Computed values

With r2SCAN+U+rVV10, we obtain for C14H28CoN2O12 (space group P-1, no. 2) a Vzz(N) of -7.58 ×10²¹ V/m², a N-site field-gradient asymmetry parameter of 0.23, an absolute value of eQV_zz/h at the nitrogen nucleus of 3.75 MHz, a highest ν_NQR(N) of 3.03 MHz, a Vzz(Co) of -12.5 ×10²¹ V/m² and a Co-site field-gradient asymmetry parameter of 0.22.
With r²SCAN, we obtain for La6WO12 (lanthanum tungsten oxide) (space group R-3, no. 148) (600 K) an a-axis lattice thermal conductivity of a single 100 nm grain of 1.7 W/m-K, a lattice thermal conductivity along the b axis within a single 100 nm grain of 1.7 W/m-K and a grain-interior phonon thermal conductivity parallel to c at 100 nm grain size of 1.8 W/m-K.
With r2SCAN+rVV10 shifted to the HSE06 gap, we obtain for C14H14CuN8O12 (space group P-1, no. 2) a refractive index at 589 nm in a direction 26° from the a axis of 1.54, a n (λ = 589 nm, E at 46° to c) of 1.88 and a RI at 589 nm (vibration direction 51° from b) of 2.09.
With HSE06, we obtain for Ca3ErTi4O12 (calcium erbium titanium oxide) (space group Pm, no. 6) (remark: 4f levels left out) a theoretical spin-resolved band gap (one channel) of 4.58 eV.
With HSE06 with spin–orbit coupling, we obtain for holes in Zn2GeSiN4 (space group P21) a Seebeck coefficient (1e+18 cm⁻³ doping, 300 K) of 674 μV/K, a Seebeck coefficient (1e+19 cm⁻³ doping, 300 K) of 478 μV/K, a Seebeck coefficient (1e+20 cm⁻³ doping, 300 K) of 294 μV/K and a Seebeck coefficient (1e+21 cm⁻³ doping, 300 K) of 148 μV/K.
With r2SCAN+rVV10, we obtain for InGa2Br8 (indium gallium bromide) (space group C2/m, no. 12) a conduction-band effective mass 7° off the bc-plane normal of 1.9 m0, an electron effective mass along b of 10 m0 and an electron effective mass at 7° from the c axis of 13 m0.
Calculations on Mo3Cu intermetallic (space group Pm-3n, no. 223) with PET-OMAD-S (machine-learned potential) (remark: without LO-TO splitting) yield a highest phonon wavenumber at q = 0 (without LO–TO splitting) of 251 1/cm.
With r²SCAN, we obtain for Fe6Rh5Ir intermetallic (space group Immm, no. 71) an Ir magnetic moment of 1.00 μ_B.
With r²SCAN, we obtain for Ca2ZrPt7P3 (calcium zirconium platinum phosphide) (space group I-4m2, no. 119) a N(EF) with SOC of 0.35 per eV per atom and an E_coh with spin-orbit coupling of 5.39 eV per atom.
Calculations on C in an interstitial position (C_{i}) in a-N40O20Si40 (site-averaged) with HSE06 (remark: this method failed its lab check in oxides; a learned potential made the glass) yield a Hubbard correlation energy U_eff of the center with charge +1 of -0.58 eV, a Hubbard correlation energy U_eff of the center with charge 0 of 2.01 eV and a Hubbard correlation energy U_eff of the center with charge -1 of 0.34 eV.
As measured, PdSn (Pnma) has a volume of 18.74 Å³/atom (diffraction). With r²SCAN, we obtain for orthorhombic PdSn an average volume per atom of 19 Å^3/atom.
Calculations on substitutional W on the Ta site (W_{Ta}) in fergusonite TbTaO4 with r2SCAN with HSE06 band edges (remark: further charges may be stable) yield a no. of unpaired e⁻ (charge +1) of 0.00, a no. of unpaired e⁻ (charge 0) of 1, a no. of unpaired e⁻ (charge -1) of 2 and a no. of unpaired e⁻ (charge -3) of 0.00.
Calculations on Ga2AlP3 (gallium aluminum phosphide) (space group Cm, no. 8) ((010) biaxial strain, ε = +1%) with mBJ yield a hole effective mass mh* harmonically averaged over directions of 0.395 m0.
Calculations on electrons in Ruddlesden-Popper Ba3Zr2S7 (space group I4/mmm, no. 139) with HSE06 with spin–orbit coupling yield a Seebeck coefficient (1e+18 cm⁻³ doping, 300 K) of -424 μV/K, a Seebeck coefficient (1e+19 cm⁻³ doping, 300 K) of -230 μV/K and a Seebeck coefficient (1e+20 cm⁻³ doping, 300 K) of -79 μV/K.
With EAM (force field), we obtain for TaPd6Al (space group P4/mmm) a lowest zone-centre optic mode frequency (negative when imaginary) of 84.75 1/cm.
With r2SCAN+rVV10, we obtain for CdInI3 (cadmium indium iodide) (space group C2/m, no. 12) a formation energy relative to the convex hull of 53 meV atom⁻¹, an E_coh per atom of 2.25 eV per atom, a ρ_calc of 5.04 g cm⁻³ and a formation energy E_f calculated with spin–orbit coupling (SOC) of -0.567 eV per atom.